Values from experiment

formula & method & unit-cell volume \\
\hline
UCo5 (R-3m, hexagonal axes, Z = 9, diffraction) & experiment & 719.1 Å³, or 13.32 Å³ per atom \\
MgSc2Ga2 (P4/mbm, 10 atoms per cell, 293 K, diffraction) & experiment & 200.7 Å³, or 20.07 Å³ per atom \\
K2CeN6O18 (P-3, 81 atoms per cell, 293 K, diffraction) & experiment & 1063 Å³, or 13.12 Å³ per atom \\
MgCr2O4 (Fd-3m, Z = 8, diffraction) & experiment & 578.6 Å³, or 10.33 Å³ per atom \\
WCl6 (R-3, hexagonal axes, Z = 3, diffraction) & experiment & 535.4 Å³, or 25.50 Å³ per atom \\
V (Im-3m, 2 atoms per cell, polycrystal, from Archimedes density) & experiment & 27.87 Å³, or 13.94 Å³ per atom \\